Computed values

Q: What does r²SCAN give for BaB2O4 (C2/c)?
A: The theoretical least direct gap is 5.26 eV.

Task: estimate the HSE06 result for Rb4Pb3Sn (P-43n).
Answer: theoretical least direct gap 1.01 eV

Task: estimate the HSE06 result for CsLiHf2S5 (Cmcm).
Answer: theoretical least direct gap 2.42 eV and theoretical band gap with spin-orbit coupling 2.39 eV

Task: estimate the HSE06 result for CaMg2N2 (P-3m1).
Answer: theoretical least direct gap 3.28 eV, density 2.97 g/cm³ and energy above competing phases -46 meV/atom
In the lab, it shows a band gap of 3.2 eV (trigonal P-3m1, powder, 300 K, diffuse reflectance).

Task: estimate the HSE06 result for RbCdBrCl2 (Cmmm).
Answer: theoretical least direct gap 2.98 eV

Q: What does HSE06 give for Ba3Zr2Te3S4 (I4/mmm)?
A: The theoretical least direct gap is 0.79 eV.

Q: What does HSE06 give for AgIn2Se3I (P1)?
A: The theoretical least direct gap is 1.81 eV.

Q: What does HSE06 give for LuInSe2 (R-3m)?
A: The theoretical least direct gap is 2.05 eV.

Q: What does HSE06 give for Cs2HgPdF6 (I4/mmm)?
A: The theoretical least direct gap is 3.03 eV.

Q: What does r2SCAN+rVV10 give for CsMg4As3 (P4/mmm)?
A: The theoretical least direct gap is 1.62 eV.

Q: What does HSE06 give for Sn3IrBO3 (R3)?
A: The theoretical least direct gap is 2.08 eV.

Task: estimate the HSE06 result for Mg2BeH6 (P-1).
Answer: theoretical least direct gap 4.70 eV